DFT results

Compound; Symmetry; Case; Theory; Remark; Theoretical VBM–CBM gap [eV]; measured
Ga₃Al₃PAs₅; R3; -; DFT (LDA); -; 0.8; -
Al₃Ta₂Ti₄N₃; C2/c; -; DFT (r2SCAN); -; 0.0; -
PuNBr; P4/nmm; -; r²SCAN+rVV10; -; 0.1; -
YSeO₃F; P2₁/m; +1.5% [100] uniaxial strain, lateral dimensions fixed; GW (G0W0 from r²SCAN); -; 6.7; -
TaBS; P-3m1; -; r²SCAN+rVV10; -; 0.0; -
CrMgPb₂O₆; I4/m; -; DFT (LDA); -; 0.0; -
NbAmO₄; P2/c; -; hybrid DFT (HSE06); -; 3.4; -
C54 TiSi₂; -; under uniaxial strain of +1.2% in the [001] direction; DFT (r2SCAN); -; 0.0; unstrained TiSi2 (Fddd): band gap 0 eV (a metal, no gap)
β-UNa₂O₄; Pbca; -; hybrid DFT (HSE06); -; 4.0; -
GaCu₂LuS₄; I4̄; -; MVS; -; 2.1; -
Nb₂Bi₃LaPbO₁₁Te; C2/m; -; hybrid DFT (HSE06); -; 0.0; -
PbTl₂I₄; C2/m; -; hybrid DFT (HSE06); doubtful: it relaxed to a cell whose proportions differ from the given one's by over 8%; 2.8; -
ZrAgCu₂LiSe₄; P4̄2m; -; DD-RSH-CAM; -; 3.0; -
Np₂PdKS₄; Cmcm; -; hybrid DFT (HSE06); -; 0.0; -
Cr₃P; Pm3̄n; -; DFT (r2SCAN); -; 0.0; -
Li₁₀SiP₂Se₁₂; P4₂mc; +1% [100] uniaxial strain, lateral dimensions fixed; HISS; -; 2.9; -
monoclinic LaPO₄; -; -; PBE0; -; 8.3; optical gap 8.0 eV (host exciton creation energy near 10 K)
MgYGe; I4/mmm; -; DFT (r2SCAN); -; 0.0; -
AuRb₅H₄; C2/m; -; hybrid DFT (HSE06); -; 3.2; -
ZnHg₂CdTeS₃; Amm2; strained +2.25% in shear between [010] and [001]; DFT-PBEsol; -; 0.0; -
RhSrO₃; Imma; -; hybrid DFT (HSE06); -; 0.0; -
luzonite-type Ga₃InN₄; -; -; HSEsol; -; 2.1; In0.25Ga0.75N (alloy, wurtzite, P63mc): band gap 2.71 eV (film, spectroscopic ellipsometry)
MnCuO₂; P1̄; under uniaxial strain of +1% in the [100] direction; DFT-PBEsol; -; 0.6; -
Ba₃GeS₄; P4/mmm; -; DD-PBE0; -; 2.0; -
Sn₂CaSrS₄; P2/m; -; DFT-PBEsol; -; 1.1; -
PtPd₂Nb; P4/mmm; -; HISS; -; 0.0; -
Zr₅Te₆; P3̄m1; -; hybrid DFT (HSE06); -; 0.0; -
MoGaSrO₅; C2/c; -; r²SCAN+U; -; 1.1; -
CsPb2VI8; P-1; -; r²SCAN+U+rVV10; -; 0.9; -
CaSeO3; Pnma; -; DFT (r2SCAN); -; 4.7; -
Sc₅CsSe₈; C2/m; -; DFT (r2SCAN); -; 1.4; -
TaTe₂; P6₃/mmc; -; hybrid DFT (HSE06); -; 0.0; TaTe2 (C2/m): band gap 0 eV (metallic, no gap)